Computed values

MnSbTe3 (Pnma, no. 62) was studied in r²SCAN+rVV10, where its abs(m_spin) on Mn (SOC) equals 4.04 μ_B and its net spin magnetic moment including spin–orbit interaction equals 4.02 μB per formula unit.

Within r2SCAN meta-GGA, Mg3PtGa (P21/c) is found to have a NN Pt–Ga separation of 2.56 Å and a NN Mg–Pt separation of 2.61 Å.

SrCa2CdO4 (R-3m, no. 166) (temperature: 300) was studied in Boltzmann equation in r²SCAN, where its orientation-averaged phonon thermal conductivity at 300 K from r²SCAN Boltzmann transport calculations equals 6.81 W/mK, its r2SCAN BTE phonon thermal conductivity κph in the direction of poorest heat conduction at 300 K equals 4.99 W/mK, its κph anisotropy ratio (max/min, 300 K, r2SCAN-BTE) equals 1.55, its average frequency-normalised phonon broadening at 300 K at the r2SCAN level equals 2.5 % and its relative coherence contribution to the lattice thermal conductivity at 300 K (BTE, r2SCAN) equals 4.18 %.

Within HSE06+SOC, HgGa4P4Se (R3m, no. 160) is found to have an intrinsic charge-carrier density (ni, 900 K) of 2.4e+15 cm⁻³.

Within r2SCAN meta-GGA, Sr3MoO6 (R-3, no. 148) is found to have an rms vibrational amplitude of strontium in the c direction at 298 K of 0.090 Å, a u_rms of Sr perpendicular to c at 298 K of 0.082 Å, an rms vibrational amplitude of molybdenum in the c direction at 298 K of 0.072 Å, a u_rms of Mo perpendicular to c at 298 K of 0.070 Å, an rms vibrational amplitude of oxygen in the c direction at 298 K of 0.096 Å and a u_rms of O perpendicular to c at 298 K of 0.090 Å.

A (100)-oriented surface of Bi13O20 (I23, no. 197) (terminated by 2 O, with 4 Bi beneath, from the bulk band edges) was studied in r2SCAN meta-GGA, where its E_vac − E_VBM equals 4.96 eV.

Pd2AuCu (P4/mmm) was studied in PET-OMat-S (machine-learned potential), where its lowest zone-center optical phonon frequency (negative if imaginary) equals 105.3 cm⁻¹.

Within HSE06 hybrid DFT, AgSe2O5 (Pbcn, no. 60) is found to have a maximum absolute local magnetic moment on Ag (atomic-sphere integration) of 0.52 μ_B.

LaPtGaSi (Cmcm) was studied in r2SCAN meta-GGA, where its width of the hyperbolic region equals 0.00 eV and its average imaginary part of the interband relative permittivity (800–2500 nm) equals 22.

Rb2PaCl6 (P-3m1, no. 164) was studied in r²SCAN+rVV10 shifted to the HSE06 gap, where its optical absorption edge at 1 μm⁻¹ (direct transitions only) equals 4.62 eV, its computed energy difference ΔE (absorption onset minus band gap) equals 1.24 eV, its optical absorption edge at 10 μm⁻¹ (direct transitions only) equals 6.64 eV, its direct absorption coefficient at 589 nm equals 0.00 per μm and its photovoltaic efficiency limit of a 0.5 μm film from direct optical transitions equals 0.2 %.

Within r²SCAN+U, Rh2O3(II)-type Fe2O3 is found to have a mean atomic volume of 9.9 Å³ per atom. In the lab, Fe2O3 (R-3c) shows a volume of 10.09 Å³/atom (diffraction).

Within r2SCAN meta-GGA, Sr7H12Cl2 (P-6, no. 174) is found to have a slope of ω(P) for the highest-energy phonon of 23.3 cm-1/GPa, a mode Grüneisen parameter of the highest-frequency phonon of 0.87, a lowest Grüneisen parameter among modes from 50 cm-1 upward of 0.7 and a bulk modulus B of 41 GPa.

A (100)-oriented surface of Y2Sc2Te3Se2S2 (P2/m, no. 10) was studied in r2SCAN meta-GGA, where its γ_surf equals 0.37 J/m².

Within r2SCAN meta-GGA, ScInSe2 (P63/mmc, no. 194) (-2% (0001) biaxial strain) is found to have a mean atomic volume of 24.7 Å³ per atom.

Within r²SCAN+rVV10 with HSE06 band edges, a missing zinc atom in Zn4Te3Se (P-43m, no. 215) (under the most favorable growth conditions for the defect) is found to have a defect formation energy at mid-gap of 0.65 eV.

Within r²SCAN+rVV10, C22H22N4NiO4 (P-1) is found to have an electron effective mass m* of 8.80 m₀.

C18H32Cl2N2O4 (P-1, no. 2) was studied in HSE06 hybrid DFT, where its computed Eg^dir equals 2.63 eV and its computed SOC-corrected band gap equals 2.63 eV.

Within r2SCAN meta-GGA, a (010)-oriented surface of ZnV2O6 (Pbcn, no. 60) is found to have an E_vac − E_VBM of 8.49 eV.

Within N12, Ga2BN2P (Imm2, no. 44) (uniaxial strain ε = -1% along [001]) is found to have a computed lowest direct bandgap of 1.571 eV.

Holes in AgInSnS4 (Imma) was studied in r²SCAN+SOC (remark: The undoped crystal's own electrons and holes change the coefficient by 10 μV/K or more up to 10¹⁹ per cm³ at 900 K, and the second set's often at heavier doping and lower temperature too. Those values hang on the gap, and on giving electrons and holes the same relaxation time. r2SCAN usually makes a gap too narrow. HSE06 gives these bands a gap of 1.45 eV), where its S at carrier concentration 1e+18 cm⁻³ and T = 300 K equals 680 μV K⁻¹, its S at carrier concentration 1e+19 cm⁻³ and T = 300 K equals 482 μV K⁻¹, its S at carrier concentration 1e+20 cm⁻³ and T = 300 K equals 291 μV K⁻¹ and its S at carrier concentration 1e+21 cm⁻³ and T = 300 K equals 117 μV K⁻¹.

Pd5Ag2Se (I4mm, no. 107) was studied in HSE06 hybrid DFT, where its C33 equals 203.0 GPa, its C44 equals 27.87 GPa and its Poisson's ratio (Hill) equals 0.395.

Cr2RhIr (Cmmm) was studied in r2SCAN meta-GGA, where its spectral position of the reflectivity minimum equals 440 nm and its reflectance at the local minimum of the reflection spectrum equals 56 %.

Zr2PdPtCu2In2 (P-4m2, no. 115) was studied in r2SCAN meta-GGA, where its Zr 4d PDOS at EF (states/eV/Zr atom) equals 0.78, its Pd 4d PDOS at EF (states/eV/Pd atom) equals 0.13, its Pt 5d PDOS at EF (states/eV/Pt atom) equals 0.22, its Cu 3d PDOS at EF (states/eV/Cu atom) equals 0.14, its In 5s PDOS at EF (states/eV/In atom) equals 0.013 and its In 5p PDOS at EF (states/eV/In atom) equals 0.26.

Within r2SCAN meta-GGA, Ti12IrIn3 (P4/mmm, no. 123) is found to have a Bader partial charge averaged over Ti sites of 0.66 e, a Bader partial charge averaged over Ir sites of -2.93 e and a Bader partial charge averaged over In sites of -1.66 e.